| Compound | Space group | Case | measured | Theory | Remark | Result |
|---|---|---|---|---|---|---|
| WC-type niobium mononitride | P-6m2 | shear strain of +2.4% between the [11-20] and [0001] directions | - | hybrid DFT (HSE06) | - | density of states within about 0.2 eV of the Fermi level 0.032 states/eV per atom; energy relative to the unstrained cell 4.733 meV/atom; shear stress 5.920 GPa |
| CuC6O4N8H4 | P-1 | - | volume = 10.96 Å³/atom (123 K, diffraction) | r2SCAN+rVV10 | - | volume 11 Å³/atom |
| SnYZn | P63/mmc | +0.5% equibiaxial strain in (0001) | - | MACE-MPA-0 (machine-learned potential) | - | volume 23 Å³/atom |
| Bi2Ge2Zr5 | Cmce | - | - | DFT (r2SCAN) | - | electrons per atom (filled shells, Zr 4d) 3.2; band centre from the Fermi level (filled shells, Zr 4d) -2.08 eV; electrons per atom (filled shells, Ge 4s) 1.3; band centre from the Fermi level (filled shells, Ge 4s) -9.28 eV; electrons per atom (filled shells, Ge 4p) 3.0; band centre from the Fermi level (filled shells, Ge 4p) -3.25 eV |
| Br6Cd2Sn | C2/m | - | - | rVV10 | without LO-TO splitting | top optical phonon 153 cm-1 |
| double perovskite strontium yttrium tantalate | - | N_O defect, 4e Wyckoff site, (x, y, z) = (0.35, 0.23, 0.04) | - | r2SCAN with HSE06 band edges | further charges may be stable | emission width at 300 K (electron capture at charge 0) 0.70 eV |
| L12-ordered CrPt3 | - | - | - | revPBE | - | energy of formation -0.3 eV/atom |
| C6CoN6NaRb2 | P21/c | - | - | DFT (r2SCAN) | - | bulk modulus 21 GPa |
| GeO2 (germanium oxide) | C2 | - | - | DFT (r2SCAN) | signs depend on the cell's orientation | electrons' part of the Pockels coefficient (r43) -0.98 pm/V; electrons' part of the Pockels coefficient (r32) -0.98 pm/V; electrons' part of the Pockels coefficient (r22) 0.68 pm/V; electrons' part of the Pockels coefficient (r61) 0.29 pm/V; electrons' part of the Pockels coefficient (r41) 0.22 pm/V; electrons' part of the Pockels coefficient (r12) 0.29 pm/V |
| Ag2GeS2Se | Cmc21 | - | - | DFT (PBEsol) | - | volume 23 Å³/atom |
| Mg2O8SiSn2 | C2/m | - | - | DFT (PBEsol) | - | volume 11 Å³/atom |
| AsTeY | Pnma | - | - | DFT (r2SCAN) | - | energy of formation -1.3 eV/atom |
| As3LaZn3 | P63/mmc | - | - | DFT (r2SCAN) | - | net moment 0.0 μB/atom |
| Li4Ca2MgSi2N6 | C2/m | at 300 K | - | DFT (r2SCAN) | - | lattice thermal conductivity 7.2 W/(m K); isotopically pure lattice thermal conductivity 7.4 W/(m K); lattice thermal conductivity in 100 nm grains 5.5 W/(m K); lattice thermal diffusivity 2.7 mm²/s; isochoric heat capacity 2.67 MJ/(m³ K); heat capacity weighted anharmonic linewidth percent of frequency 2.3 |
| Ba3IrMn2O9 | R-3m | - | - | r2SCAN+U | - | bulk over shear modulus 1.93; longitudinal sound speed 5.11 km/s; transverse sound speed 2.83 km/s; mean sound speed 3.16 km/s; Debye temperature 395 K; minimum lattice thermal conductivity 1.1 W/(m K) |
| Li2PdAg2 | I4/mmm | - | - | rev-vdW-DF2 | - | volume 15 Å³/atom |
| BaRhSn4 | Cmcm | (130)-oriented surface | - | DFT (r2SCAN) | - | surface energy 0.5 J/m2 |
| HfIn6Sc | P4/mmm | - | - | DFT (r2SCAN) | - | unscreened plasma energy of free electrons 5.40 eV; least unscreened plasma energy over polarisations 5.32 eV; lowest plasmon 12.43 eV; plasmonic quality −ε1/ε2 at 633 nm 0.29; sunlight absorbed by an opaque piece 32 %; daylight through a 10 nm film 18 % |
| CrSnO4 | P21/c | - | - | hybrid DFT (HSE06) | - | electronic permittivity 6.30; refractive index 2.51; birefringence 0.222; reflectance below the gap 0.185; electronic polarisability 9.84 Å³ per formula unit |
| IrPdSi2Y | I-4m2 | - | - | DFT (r2SCAN) | - | electrons per atom (filled shells, Si 3p) 2.9; band centre from the Fermi level (filled shells, Si 3p) -4.32 eV |
| AlGeW | Fdd2 | - | - | DFT (r2SCAN) | metallic, and in good metals electrons carry most of the heat | bulk over shear modulus 1.73; longitudinal sound speed 5.65 km/s; transverse sound speed 3.22 km/s; mean sound speed 3.58 km/s; Debye temperature 433 K; minimum lattice thermal conductivity 1.1 W/(m K) |
| Ca3CoO6 | C2 | - | - | r2SCAN+U shifted to the HSE06 gap | - | refractive index at long wavelengths 2.70; electronic permittivity 7.26; refractive index at 589 nm 3.73; birefringence at long wavelengths 0.542; birefringence at 589 nm 1.537; onset of direct absorption at 1 per μm 1.58 eV |
| LuN2V | P63/mmc | - | - | DFT-LDA | doubtful: it includes the strain energy of another functional's geometry | energy of formation -1.7 eV/atom |
| NiSO4 (nickel sulphate) | Cmcm | - | - | DFT (r2SCAN) | - | shear modulus 60 GPa; Young's modulus 148 GPa |